DFT results

| Crystal | Space group | observed | Functional | Remark | Magnetization M [μB/atom] |
|---|---|---|---|---|---|
| o-TbMnO3 | - | - | r2SCAN+U | 4f moments left out | 0.8 |
| TiCu3Au2 | P-62m | - | DFT-r2SCAN | the magnetic order is undecided | 0.0 |
| BiRu2O6 | P-31m, #162 | - | DFT-r2SCAN | - | 0.0 |
| Sr2NiNbO6 | I4/m, #87 | - | DFT-r2SCAN | the magnetic order is undecided | 0.1 |
| K2AlF5 | P4/mmm, #123 | - | r2SCAN+rVV10 | - | 0.0 |
| MnGeO4 | C2/m | - | rVV10 | - | 0.5 |
| RbAm(NH2)3 | C2/c | - | DFT-r2SCAN | - | 0.0 |
| Li2CuO2 | C2/m, #12 | Li2CuO2 (Immm): saturation moment per atom = 0.198 μB (single crystal, in a saturating field, 1.45 K, pulsed-field magnetization to 60 T) | DFT-HSE06 | the magnetic order is undecided | 0.0 |